Calculated properties

According to RPBE, K2ReH9 [P-62m, #189] has a cell length a of 9.846 Å and a c lattice constant of 5.794 Å. Experimentally, it has a = 9.607, c = 5.508 Å (diffraction). At the PBEsol level, V2GeC [P63/mmc] shows a cell length a of 2.968 Å and a c lattice constant of 12.083 Å. As measured, it has a = 2.999, c = 12.242 Å (293 K, powder XRD). At the r2SCAN level, CaZnGa2 [Cmcm, #63] shows a cell length a of 4.430 Å, a b of 10.45 Å, a c lattice constant of 6.648 Å, a crystallographic density D_x of 5.284 g/cm^3 and a nearest-neighbor distance averaged over all atoms of 2.728 Å. At the HSE06+D3 level, C6H9NO4S [P21/c, #14] (P = 2 GPa) shows a cell length a of 9.899 Å, a b of 6.767 Å, a c lattice constant of 11.22 Å, a crystallographic density D_x of 1.724 g/cm^3, a nearest-neighbor distance averaged over all atoms of 1.156 Å and a shortest center-to-vertex distance in the C coordination polyhedron of 1.076 Å. At the r2SCAN level, Ag2Te [P63/mmc, #194] shows a cell length a of 4.574 Å, a c lattice constant of 8.421 Å, a crystallographic density D_x of 7.473 g/cm^3 and a nearest-neighbor distance averaged over all atoms of 2.793 Å. Experiment gives Ag2Te (P21/c) a density of 8.32 g/cm³. At the r2SCAN level, YScAu2Ge2 [P3m1, #156] (+1.6% equibiaxial strain in (0001)) shows a cell length a of 4.444 Å, a c lattice constant of 7.065 Å, a crystallographic density D_x of 9.249 g/cm^3, a nearest-neighbor distance averaged over all atoms of 2.740 Å, a shortest center-to-vertex distance in the Sc coordination polyhedron of 2.883 Å and a first-shell Sc bond distance (max.) of 3.540 Å. According to r2SCAN, cerussite (PbCO3) has a cell length a of 6.107 Å, a b of 5.190 Å and a c lattice constant of 8.520 Å. In experiments on it, a = 5.182, b = 8.495, c = 6.144 Å (aragonite type, single crystal, 300 K, Pmcn setting, single-crystal XRD, on the paper's own axes). At the r2SCAN level, N substituting for C (next to 4 Si) in GeSi2C2Sn [Pmm2] (1 in 8) shows a cell length a of 3.122 Å, a b of 11.81 Å, a c lattice constant of 4.802 Å, a ⟨d_NN⟩ (dopant site, 4-fold coordination) of 1.966 Å and a relative variation of the volume per atom of -0.222 %. At the HSE06+D3 level, MgAl2SnO6 [P-3m1] (at 6 GPa) shows a cell length a of 3.057 Å, a c lattice constant of 12.87 Å, a crystallographic density D_x of 4.670 g/cm^3, a nearest-neighbor distance averaged over all atoms of 1.858 Å, a shortest center-to-vertex distance in the Mg coordination polyhedron of 2.069 Å and a first-shell Mg bond distance (max.) of 2.069 Å. According to r2SCAN, a Se-on-Te substitution (site 2 of 2) in ordered Ba0.5Sr0.5AgTeF [P4mm, #99] (1-in-8 replacement) has a cell length a of 4.418 Å, a c lattice constant of 9.674 Å, a ⟨d_NN⟩ (dopant site, 4-fold coordination) of 2.825 Å and a relative variation of the volume per atom of -1.382 %. According to r2SCAN, ordered Ga0.8Al0.2P0.4As0.6 [Imm2, #44] (+1.2% equibiaxial strain in (010)) has a cell length a of 3.998 Å, a b of 3.928 Å, a c lattice constant of 28.20 Å, a crystallographic density D_x of 4.445 g/cm^3, a nearest-neighbor distance averaged over all atoms of 2.421 Å and a shortest center-to-vertex distance in the Ga coordination polyhedron of 2.389 Å. According to r2SCAN, Mg3Cd3S4Se2 [P4mm, #99] has a cell length a of 3.838 Å, a c lattice constant of 16.28 Å, a crystallographic density D_x of 4.821 g/cm^3 and a nearest-neighbor distance averaged over all atoms of 2.676 Å. According to LAK, K2CrO4 [Pnma] has a cell length a of 7.589 Å, a b of 5.837 Å and a c lattice constant of 10.291 Å. Experimentally, it has a = 7.663, b = 5.922, c = 10.388 Å (diffraction, on the paper's own axes). According to PBEsol, Co2Pt [P-3m1, #164] has a cell length a of 2.614 Å, a c lattice constant of 6.223 Å, a crystallographic density D_x of 14.11 g/cm^3 and a nearest-neighbor distance averaged over all atoms of 2.468 Å. According to HSE06, Sr2CdSb2 [Cmc21, #36] has a cell length a of 4.769 Å, a b of 17.94 Å, a c lattice constant of 7.971 Å, a crystallographic density D_x of 5.174 g/cm^3, a nearest-neighbor distance averaged over all atoms of 3.068 Å and a shortest interatomic distance of 2.873 Å. According to LDA, orthorhombic Ag2CrO4 has a cell length a of 9.698 Å, a b of 6.764 Å and a c lattice constant of 5.384 Å. In experiments on it, a = 10.063, b = 7.029, c = 5.54 Å (on the paper's own axes). According to r2SCAN+D3(BJ), NbW2S3Te3 [Cm, #8] has a cell length a of 13.60 Å, a b of 3.415 Å, a c lattice constant of 10.46 Å, a crystallographic density D_x of 7.663 g/cm^3, a nearest-neighbor distance averaged over all atoms of 2.504 Å and a conventional unit cell angle β of 123.0 degrees. According to r2SCAN, a Sb-on-W substitution in wolframite-type MgWO4 [P2/c, #13] (1-in-4 replacement) has a cell length a of 4.671 Å, a b of 5.687 Å, a c lattice constant of 4.991 Å, a ⟨d_NN⟩ (dopant site, 6-fold coordination) of 1.988 Å and a relative variation of the volume per atom of 0.996 %. At the HSE06 level, ordered Ta1.5Nb0.5O5 [P1, #1] shows a cell length a of 4.877 Å, a b of 5.540 Å and a c lattice constant of 6.846 Å. At the AM05 level, Cu2CdSiS4 [Pmn21, #31] shows a cell length a of 7.560 Å, a b of 6.412 Å and a c lattice constant of 6.199 Å. Experimentally, it has a = 7.6, b = 6.48, c = 6.25 Å (diffraction, on the paper's own axes). At the HSE06 level, S substituting for Cl in trigonal Na3InCl6 [P-31c] (1 in 24) shows a cell length a of 6.960 Å, a c lattice constant of 12.59 Å, a ⟨d_NN⟩ (dopant site, 4-fold coordination) of 2.867 Å and a relative variation of the volume per atom of 0.562 %. At the r2SCAN level, Ag2TeI4 [I4/m, #87] shows a cell length a of 8.203 Å, a c lattice constant of 7.765 Å, a crystallographic density D_x of 5.409 g/cm^3 and a nearest-neighbor distance averaged over all atoms of 2.889 Å. According to r2SCAN, BeCd3S4 [P-43m, #215] has a cell length a of 5.615 Å, a crystallographic density D_x of 4.450 g/cm^3, a nearest-neighbor distance averaged over all atoms of 2.298 Å and an average bond length from Cd to its 4 closest atoms of 2.537 Å. According to HSE06, O substituting for F in K3H2F [Immm] (1 in 5) has a cell length a of 3.952 Å, a b of 5.565 Å, a c lattice constant of 11.77 Å, a ⟨d_NN⟩ (dopant site, 6-fold coordination) of 2.790 Å and a relative variation of the volume per atom of 0.896 %.